compound, symmetry, lab value, method, r2SCAN band gap before spin-orbit correction [eV]
ThI₂Br₂, C2/m, -, r²SCAN, 2.98
copper sulfide Cu₂S, R-3m, Cu2S (P21/c): band gap 1.2 eV (indirect), r²SCAN, 1.01
C₁₃H₁₃NO₅, Pc, -, r²SCAN, 2.98
LaCuOSe, P4/nmm, band gap 2.8 eV (ZrCuSiAs type), r²SCAN, 1.84
barium zirconium tungsten nitride BaZrWN₄, P2₁/m, -, r²SCAN, 2.20
potassium niobium arsenide K₇NbAs₄, Pmn2₁, band gap 1.8 eV, r²SCAN, 1.60
Na₃LuSi₂O₇, P6₃/m, -, r²SCAN, 4.50
C8H6N4, P-1, -, r²SCAN, 3.45